How well do first-principles methods describe rhombohedral CaUO4?

### Highest zone-center phonon (calculated without LO-TO splitting)
| source | value | notes |
|---|---|---|
| expt. | 695 cm⁻¹ | powder, micro-Raman spectroscopy |
| expt. | 696 cm⁻¹ | Raman spectroscopy |
| GGA-PBEsol | 684.3 cm⁻¹ | calculated |
| r²SCAN+rVV10 | 694 cm⁻¹ | calculated |
| r²SCAN | 690 cm⁻¹ | calculated |

### Lattice constant c
| source | value | notes |
|---|---|---|
| expt. | 17.564 Å | - |
| expt. | 17.5 Å | - |
| r²SCAN | 17.62 Å | calculated |
| GGA-PBEsol | 17.56 Å | calculated |

### Density
| source | value | notes |
|---|---|---|
| expt. | 7.45 g/cm³ | - |
| r²SCAN | 7.44 g/cm³ | calculated |
| GGA-PBE | 7.29 g/cm³ | calculated |
| GGA-PBEsol | 7.574 g/cm³ | calculated |
| r²SCAN+U | 7.43 g/cm³ | calculated |
| HSE | 7.52 g/cm³ | calculated |
| r²SCAN+rVV10 | 7.52 g/cm³ | calculated |

### Lattice constant a
| source | value | notes |
|---|---|---|
| expt. | 3.88 Å | - |
| r²SCAN | 3.874 Å | calculated |
| GGA-PBEsol | 3.846 Å | calculated |

### Formation energy
| source | value | notes |
|---|---|---|
| expt. | -2002 kJ/mol, or -3.458 eV/atom | formation enthalpy |
| expt. | -2002.3 kJ/mol, or -3.4587 eV/atom | formation enthalpy, 298.15 K, solution calorimetry |
| expt. | -1998.3 kJ/mol, or -3.4518 eV/atom | formation enthalpy, 298 K |
| GGA-PBE | -3.211 eV/atom | calculated |
| GGA-PBEsol | -3.277 eV/atom | calculated |
| HSE | -3.377 eV/atom | calculated |
| r²SCAN | -3.479 eV/atom | calculated |
| r²SCAN+rVV10 | -3.524 eV/atom | calculated |
| r²SCAN+U | -3.438 eV/atom | calculated |